{"formula": "β-magnesium pyrovanadate", "experiment": "volume 12.13 Å³/atom (diffraction)", "xc": "DFT-HSE06", "cell volume per atom [Å³ per atom]": 12}
{"formula": "InAu2BaS4", "sg": "I222, no. 23", "xc": "PET-OMat-S (machine-learned potential)", "cell volume per atom [Å³ per atom]": 26}
{"formula": "ReHf5Ba24O36", "sg": "P-3, no. 147", "xc": "r2SCANh", "cell volume per atom [Å³ per atom]": 18}
{"formula": "SnAgNi4", "sg": "C2/m, no. 12", "xc": "SevenNet-0 (machine-learned potential)", "cell volume per atom [Å³ per atom]": 14}